First-principles data

FeNiSi (iron nickel silicide) (Pnma)
functional: r²SCAN
maximum on-site magnetic moment: 2.32 μB
magnetic polarization J: 0.00 T
abs(P(EF)): 0.0 %
energy of the lowest non-ferromagnetic order relative to the ferromagnetic state: -18 meV per magnetic atom

Li5Ni2Fe2O10 (lithium nickel iron oxide) (C2)
functional: r²SCAN+U
maximum on-site magnetic moment: 3.93 μB
magnetic polarization J: 0.50 T

NiTiO3 (C2)
functional: r²SCAN+U
maximum on-site magnetic moment: 1.70 μB
magnetic polarization J: 0.00 T
energy of the lowest non-ferromagnetic order relative to the ferromagnetic state: -27.9 meV per magnetic atom
lab value: NiTiO3 (R-3): ordered moment = 2.3 μB (for Ni, neutron diffraction); NiTiO3 (R-3): saturation moment per atom = 0.446 μB (in a saturating field, 1.5 K, pulsed-field magnetisation)

cubic double perovskite Ba2O6TaYb
functional: r²SCAN
maximum on-site magnetic moment: 0.94 μB
magnetic polarization J: 0.08 T
energy of the lowest non-ferromagnetic order relative to the ferromagnetic state: 1 meV per magnetic atom

CuH4Mn2O10Ti2 (P21/c)
functional: PBE0
maximum on-site magnetic moment: 3.27 μB
magnetic polarization J: 0.00 T
energy of the lowest non-ferromagnetic order relative to the ferromagnetic state: -10 meV per magnetic atom

MnNi3Ga (I4mm)
functional: r²SCAN
maximum on-site magnetic moment: 3.57 μB
magnetic polarization J: 0.96 T
abs(P(EF)): 27 %
energy of the lowest non-ferromagnetic order relative to the ferromagnetic state: 4 meV per magnetic atom

ReF4 (P42/mnm)
functional: r²SCAN+rVV10
maximum on-site magnetic moment: 1.29 μB
magnetic polarization J: 0.00 T
energy of the lowest non-ferromagnetic order relative to the ferromagnetic state: -72 meV per magnetic atom

As3Gd4NaS2 (R-3m)
functional: r²SCAN+rVV10
remark: the magnetic order is undecided
maximum on-site magnetic moment: 7.03 μB
magnetic polarization J: 0.67 T
abs(P(EF)): 60 %
energy of the lowest non-ferromagnetic order relative to the ferromagnetic state: -3 meV per magnetic atom